{"compound": "La5 Rh1", "space_group": "#12", "method": "r²SCAN", "remark": "metallic, and in good metals electrons carry most of the heat", "bulk/shear modulus ratio": 1.81, "longitudinal sound velocity [km/s]": 2.60, "transverse elastic wave velocity vt [km/s]": 1.46, "average sound velocity [km/s]": 1.63, "θD [K]": 150, "minimum phonon thermal conductivity [W/(m·K)]": 0.30}
{"compound": "hexagonal WSe2 (0001)/rhombohedral Bi2Se3 (0001)", "method": "r2SCAN+rVV10", "work of separation [J/m^2]": 0.282, "d_min (film–substrate) [Å]": 3.48}
{"compound": "PbCu2SiS4", "space_group": "P3221", "method": "DD-r2SCANH with spin-orbit coupling", "calculated Eg [eV]": 1.46, "expt.": "PbCu2SiS4 (α, trigonal): band gap = 1.69 eV"}
{"compound": "C4H6O6", "space_group": "P21", "method": "r2SCAN+rVV10", "2p orbital population per C atom (occupied states)": 2.1, "centroid of the occupied C 2p PDOS (E_VBM = 0) [eV]": -5.65, "1s orbital population per H atom (occupied states)": 0.5, "centroid of the occupied H 1s PDOS (E_VBM = 0) [eV]": -6.32, "2p orbital population per O atom (occupied states)": 4.6, "centroid of the occupied O 2p PDOS (E_VBM = 0) [eV]": -3.77}
{"compound": "Cs2 Dy2 S6 U1", "space_group": "#12", "method": "r2SCAN+rVV10", "3p orbital population per S atom (occupied states)": 4.8, "centroid of the occupied S 3p PDOS (E_VBM = 0) [eV]": -2.66}
{"compound": "luzonite-type In0.25Ga0.75N", "method": "r²SCAN", "shear modulus G [GPa]": 91.9, "Young modulus [GPa]": 235, "ν": 0.28, "theoretical density [g/cm3]": 6.39, "hydrostatic bulk modulus [GPa]": 179, "elastic anisotropy (universal index)": 1.0}
{"compound": "Mg1 Mn3 Ni3 Y5", "space_group": "#44", "system": "on the lattice of MgSc5Mn3Ni3", "method": "r²SCAN", "magnetic moment [Bohr magnetons per atom]": 0.78}
{"compound": "Pb2Si5C5Sn2", "space_group": "R3m", "method": "rMS-RPBEl", "DOS near EF (about ±0.4 eV) [states/eV per atom]": 0.230}
{"compound": "C20H14N2O8", "space_group": "#2", "method": "r2SCAN+rVV10", "average electron effective mass [m_0]": 11.00}
{"compound": "CeNi4Cd", "space_group": "F-43m", "method": "r²SCAN", "magnetic moment [Bohr magnetons per atom]": 0.01}
{"compound": "Ni6AlGe", "space_group": "P4/mmm", "method": "r²SCAN", "atomic volume [A^3/atom]": 11.0}
{"compound": "L12 TiPd3", "system": "-3% uniaxial strain along [111]", "method": "MEAM (force field)", "remark": "without LO-TO splitting", "highest phonon wavenumber at q = 0 (without LO–TO splitting) [1/cm]": 281}
{"compound": "Al1 Bi4 In1 Se8", "space_group": "#10", "system": "+2% uniaxial strain along [100]", "method": "CHGNet 0.3.0 (machine-learned potential)", "strain energy per atom [meV atom⁻¹]": 0.669, "applied uniaxial stress (σ > 0 for tension) [GPa]": 0.391}
{"compound": "LaPt2Zn2", "space_group": "P4/mmm", "method": "r²SCAN", "total DOS at the Fermi energy calculated with SOC [per eV per atom]": 0.46, "cohesive energy Ec including the spin-orbit interaction [eV/atom]": 4.29}
{"compound": "Co3 Ir3 Mo2", "space_group": "#187", "method": "HSE06", "DOS near EF (about ±0.4 eV) [states/eV per atom]": 0.394, "spin polarization near EF [%]": -7.59, "highest spin moment of any atom [μ_B]": 2.019}
{"compound": "Hf1 Sc1", "space_group": "#187", "system": "compare: elements", "method": "RPBE", "volume calculated with the RPBE functional [A^3/atom]": 23.93, "RPBE formation energy [eV/atom]": 0.016, "largest magnetic moment on any atom in GGA-RPBE [μ_B]": 0.00}
{"compound": "C10H13N5O4", "space_group": "#4", "method": "r2SCAN+rVV10", "formation energy relative to the convex hull [meV atom⁻¹]": 220, "energy of cohesion [eV/atom]": 4.76, "theoretical density [g/cm3]": 1.63}
{"compound": "As1 S1", "space_group": "#225", "system": "at 4.5 GPa", "method": "TASK", "DOS near EF (about ±0.2 eV) [states/eV per atom]": 0.491, "Fermi-surface average of vF [10⁵ m/s]": 13.42}
{"compound": "largely disordered Zr3Cd on amorphous Al2O3 with 7 O/nm² between them", "method": "r2SCAN with HSE06 band edges", "remark": "a learned potential made the glass; doubtful", "p-SBH [eV]": 4.686}
{"compound": "MgHfZr4", "space_group": "P21/m", "method": "r²SCAN", "density of states at the Fermi level [per eV per atom]": 1.12}
{"compound": "Ba1 Cl1 O3 V1", "space_group": "#62", "method": "r²SCAN", "avg. Bader vol. (Ba) [Å^3]": 23.8, "avg. Bader vol. (V) [Å^3]": 7.0, "avg. Bader vol. (O) [Å^3]": 14.5, "avg. Bader vol. (Cl) [Å^3]": 27.9}
{"compound": "hexagonal La2O3", "space_group": "P-3m1", "system": "N on O's site next to Zr on La's site", "method": "r²SCAN", "remark": "the host may rearrange around N_O–Zr_La(+5); N_O–Zr_La(+5) may not be converged", "(3+/5+) level relative to the valence band maximum [eV]": 0.79}
{"compound": "Au1 Ba2 In4 Pd1", "space_group": "#38", "method": "r²SCAN", "atomic volume [A^3/atom]": 28.1}
{"compound": "zinc-blende ZnSe", "space_group": "F-43m", "system": "-2% biaxial strain in the (110) plane", "method": "Stillinger-Weber (force field)", "atomic volume [A^3/atom]": 22.2, "expt.": "unstrained ZnSe (F-43m): volume = 22.76 Å³/atom (diffraction)"}
{"compound": "Ag1 Cu2 In1 Pd2", "space_group": "#187", "system": "at 4 GPa", "method": "r²SCAN", "atomic volume [A^3/atom]": 14.8}
{"compound": "FeSi4P4", "space_group": "P1", "method": "r2SCAN with spin–orbit coupling", "remark": "The undoped crystal's own electrons and holes change the coefficient by 10 μV/K or more up to 10¹⁸ per cm³ at 900 K, and the second set's often at heavier doping and lower temperature too. Those values hang on the gap, and on giving electrons and holes the same relaxation time. r2SCAN usually makes a gap too narrow. HSE06 gives these bands a gap of 1.76 eV", "600 K thermoelectric power (TEP) without doping [μV/K]": -670, "900 K thermoelectric power (TEP) without doping [μV/K]": -476}
{"compound": "Nb6 Pt1 Ta1", "space_group": "#38", "method": "r²SCAN", "nearest-neighbour Nb–Nb distance [Å]": 2.77, "shortest Ta–Nb distance [Å]": 2.79, "shortest Ta–Pt distance [Å]": 2.82}
{"compound": "Bi2 Cl1 O4 Tm1", "space_group": "#123", "method": "r²SCAN", "root mean square atomic displacement (Tm, ∥ c, 298 K) [Å]": 0.086, "root mean square atomic displacement (Tm, ⊥ c, 298 K) [Å]": 0.069, "root mean square atomic displacement (Bi, ∥ c, 298 K) [Å]": 0.075, "root mean square atomic displacement (Bi, ⊥ c, 298 K) [Å]": 0.072, "root mean square atomic displacement (O, ∥ c, 298 K) [Å]": 0.093, "root mean square atomic displacement (O, ⊥ c, 298 K) [Å]": 0.078}
{"compound": "F7 La1 Nb1", "space_group": "#14", "method": "r2SCAN+rVV10", "E_f [eV/atom]": -3.80}
{"compound": "Cl3 La3 O6 W1", "space_group": "#176", "system": "point defect N_O", "method": "r²SCAN", "acceptor emission bandwidth at RT [eV]": 0.70, "Huang–Rhys parameter S of the defect center": 24.4}
{"compound": "InGa2", "space_group": "Fd-3m", "system": "Pb substituting for In, 1 in 8", "method": "r²SCAN", "remark": "doubtful: the k-mesh, or the interpolation on it, may be too coarse", "lattice parameter a [Å]": 8.001, "mean distance between the dopant and its 16 nearest neighbours [Å]": 3.403, "relative change in volume per atom [%]": 1.284}
{"compound": "As1 Fe1 O4 (001)", "space_group": "#2", "method": "r2SCAN+U+rVV10", "γ_surf [J/m^2]": 0.50}